## Ca2AuAl3 (P63/mmc)
DFT (r2SCAN) results
energy above hull: 10 meV/atom
cohesive energy: 3.61 eV/atom
states at Fermi level: 0.29 per eV per atom
unenhanced Sommerfeld coefficient: 4.02 mJ/(mol K²)
density: 4.84 g/cm³
formation energy with spin-orbit coupling: -0.561 eV/atom

## La2Ir3PdAs4 (P-4m2)
DFT (r2SCAN) results
energy above hull: 28 meV/atom
cohesive energy: 5.41 eV/atom
states at Fermi level: 0.50 per eV per atom
unenhanced Sommerfeld coefficient: 11.9 mJ/(mol K²)
density: 11.02 g/cm³
formation energy with spin-orbit coupling: -0.926 eV/atom

## V2FeGe (Ama2)
DFT (r2SCAN) results
energy above hull: 70 meV/atom
cohesive energy: 4.72 eV/atom
states at Fermi level: 0.58 per eV per atom
unenhanced Sommerfeld coefficient: 5.48 mJ/(mol K²)
density: 7.52 g/cm³

## Y5Rh2Te (I4/mcm)
DFT (r2SCAN) results
energy above hull: 36 meV/atom
cohesive energy: 5.08 eV/atom
states at Fermi level: 0.90 per eV per atom
unenhanced Sommerfeld coefficient: 16.96 mJ/(mol K²)
density: 6.36 g/cm³
formation energy with spin-orbit coupling: -0.862 eV/atom

## Rh7Pd (Fm-3m)
DFT (r2SCAN) results
energy above hull: 55 meV/atom
cohesive energy: 5.22 eV/atom
states at Fermi level: 1.48 per eV per atom
unenhanced Sommerfeld coefficient: 28.00 mJ/(mol K²)
density: 12.38 g/cm³

## CaIr6Si4 (P-6m2)
DFT (r2SCAN) results
energy above hull: 6 meV/atom
cohesive energy: 6.59 eV/atom
states at Fermi level: 0.28 per eV per atom
unenhanced Sommerfeld coefficient: 7.3 mJ/(mol K²)
density: 13.44 g/cm³
formation energy with spin-orbit coupling: -0.787 eV/atom

## Ca3La3Pt4 (Amm2)
DFT (r2SCAN) results
energy above hull: 34 meV/atom
cohesive energy: 5.07 eV/atom
states at Fermi level: 0.73 per eV per atom
unenhanced Sommerfeld coefficient: 17.2 mJ/(mol K²)
density: 8.35 g/cm³
formation energy with spin-orbit coupling: -0.959 eV/atom

## La2PdP2 (P63/mmc)
DFT (r2SCAN) results
energy above hull: 1 meV/atom
cohesive energy: 5.34 eV/atom
states at Fermi level: 0.22 per eV per atom
unenhanced Sommerfeld coefficient: 2.60 mJ/(mol K²)
density: 6.21 g/cm³

## V3Mn2Ru (P4/mmm)
DFT (r2SCAN) results
energy above hull: 17 meV/atom
cohesive energy: 4.72 eV/atom
states at Fermi level: 0.63 per eV per atom
unenhanced Sommerfeld coefficient: 8.88 mJ/(mol K²)
density: 7.53 g/cm³

## Zr6IrAu (I4/mmm)
DFT (r2SCAN) results
energy above hull: 85 meV/atom
cohesive energy: 5.98 eV/atom
states at Fermi level: 0.69 per eV per atom
unenhanced Sommerfeld coefficient: 13.04 mJ/(mol K²)
density: 9.33 g/cm³
formation energy with spin-orbit coupling: -0.396 eV/atom

## LiZrP (I4/mmm)
DFT (r2SCAN) results
energy above hull: 0.0 meV/atom
cohesive energy: 4.68 eV/atom
states at Fermi level: 0.40 per eV per atom
unenhanced Sommerfeld coefficient: 2.85 mJ/(mol K²)
density: 4.47 g/cm³

## La2Rh2AsPO2 (P4mm)
DFT (r2SCAN) results
energy above hull: 0.0 meV/atom
cohesive energy: 6.06 eV/atom
states at Fermi level: 0.36 per eV per atom
unenhanced Sommerfeld coefficient: 6.80 mJ/(mol K²)
density: 7.22 g/cm³

## Ba3PdO (C2/c)
r²SCAN+rVV10 results
energy above hull: 92 meV/atom
cohesive energy: 4.08 eV/atom
states at Fermi level: 0.53 per eV per atom
unenhanced Sommerfeld coefficient: 6.20 mJ/(mol K²)
density: 4.98 g/cm³

## Mg2Au3Zn2 (Cmmm)
DFT (r2SCAN) results
energy above hull: 55 meV/atom
cohesive energy: 2.76 eV/atom
states at Fermi level: 0.25 per eV per atom
unenhanced Sommerfeld coefficient: 4.13 mJ/(mol K²)
density: 10.65 g/cm³
formation energy with spin-orbit coupling: -0.389 eV/atom

## BaNiGe2 (R-3m)
DFT (r2SCAN) results
energy above hull: 55 meV/atom
cohesive energy: 4.12 eV/atom
states at Fermi level: 0.39 per eV per atom
unenhanced Sommerfeld coefficient: 3.64 mJ/(mol K²)
density: 6.43 g/cm³

## Y6InSe5 (C2/m)
r²SCAN+rVV10 results
energy above hull: 4 meV/atom
cohesive energy: 5.33 eV/atom
states at Fermi level: 0.38 per eV per atom
unenhanced Sommerfeld coefficient: 10.7 mJ/(mol K²)
density: 5.84 g/cm³

## Sc3Fe4P4 (Immm)
DFT (r2SCAN) results
energy above hull: 73 meV/atom
cohesive energy: 4.97 eV/atom
states at Fermi level: 0.57 per eV per atom
unenhanced Sommerfeld coefficient: 14.9 mJ/(mol K²)
density: 5.21 g/cm³

## SrPd6SiAs3 (P-6m2)
DFT (r2SCAN) results
energy above hull: 62 meV/atom
cohesive energy: 4.23 eV/atom
states at Fermi level: 0.57 per eV per atom
unenhanced Sommerfeld coefficient: 14.9 mJ/(mol K²)
density: 8.80 g/cm³

## Tl3Ca2CeSe6 (C2/m)
r²SCAN+rVV10 results
energy above hull: 62 meV/atom
cohesive energy: 4.04 eV/atom
states at Fermi level: 0.53 per eV per atom
unenhanced Sommerfeld coefficient: 14.9 mJ/(mol K²)
density: 6.34 g/cm³
formation energy with spin-orbit coupling: -1.343 eV/atom

## Mg6Zn5Al (Cmmm)
DFT (r2SCAN) results
energy above hull: 69 meV/atom
cohesive energy: 1.81 eV/atom
states at Fermi level: 0.31 per eV per atom
unenhanced Sommerfeld coefficient: 8.9 mJ/(mol K²)
density: 3.91 g/cm³

## BaCa2LaPt (P4/mmm)
DFT (r2SCAN) results
energy above hull: 34 meV/atom
cohesive energy: 3.67 eV/atom
states at Fermi level: 0.73 per eV per atom
unenhanced Sommerfeld coefficient: 8.60 mJ/(mol K²)
density: 4.70 g/cm³
formation energy with spin-orbit coupling: -0.487 eV/atom

## Ni8Ge2Si (C2/m)
DFT (r2SCAN) results
energy above hull: 76 meV/atom
cohesive energy: 4.76 eV/atom
states at Fermi level: 0.66 per eV per atom
unenhanced Sommerfeld coefficient: 17.1 mJ/(mol K²)
density: 8.69 g/cm³

## K8Li3Cr4O16 (P1)
r²SCAN+U results
energy above hull: 39 meV/atom
states at Fermi level: 0.29 per eV per atom
unenhanced Sommerfeld coefficient: 21.1 mJ/(mol K²)
density: 2.70 g/cm³

## Bi3Se4 (C2/m)
r²SCAN+rVV10 results
energy above hull: 110 meV/atom
cohesive energy: 2.94 eV/atom
states at Fermi level: 0.31 per eV per atom
unenhanced Sommerfeld coefficient: 5.11 mJ/(mol K²)
density: 7.25 g/cm³
formation energy with spin-orbit coupling: -0.238 eV/atom
observed: Bi3Se4 (R-3m): formation enthalpy = -204.5 kJ/mol (powder, 298 K, EMF of concentration cells)